Calculated properties

MnCu2Al3 (P4/mmm); r2SCAN; optical reflectivity R at 450 nm: 61 %; optical reflectivity R at 550 nm: 61 %; optical reflectivity R at 633 nm: 61 %; optical reflectivity R at 650 nm: 61 %
Li3Cr2TiO6 (P-1, no. 2); r2SCAN+U; largest sphere-integrated spin magnetic moment: 2.39 μB
VNi2Pt (I4/mmm, no. 139); r2SCAN; mean V spin moment together with the spin it induces in its surroundings: 0.55 μB
Si2Te (Cmcm, no. 63); r2SCAN+rVV10; average phonon frequency of the Si atoms: 324 cm^-1; average phonon frequency of the Te atoms: 97 cm^-1
TaAlSi (Fdd2, no. 43); r2SCAN; electron-phonon coupling parameter: 0.344; mean free path of electrons at 300 K: 9.863 nm
HfTiTe6 (Pm, no. 6); rVV10; density ρ: 7.013 g/cc; ⟨dNN⟩: 2.902 angstrom; lattice parameter a: 6.011 angstrom; unit-cell parameter b: 3.874 angstrom; unit-cell parameter c: 10.18 angstrom; cell angle beta (conventional cell): 97.69 deg
vacancy-ordered double perovskite Rb2PdCl6 (Fm-3m); WC; average volume per atom: 26.5 Å³/atom; vs observed: volume 27.69 Å³/atom (diffraction)
Co7NiSi16 (Fm-3m, no. 225); r2SCAN; mean linear CTE at 300 K: 8.2 10⁻⁶/K; mean coefficient of linear thermal expansion from 300 to 1000 K: 9.3 10⁻⁶/K; direction-averaged linear thermal expansivity at 300 K from a full quasi-harmonic calculation: 8.5 10⁻⁶/K; average Gruneisen parameter at 300 K: 1.67; rate of pressure rise with temperature at constant volume at 300 K: 4.7 MPa/K; zero-point volume expansion: 0.64 % of volume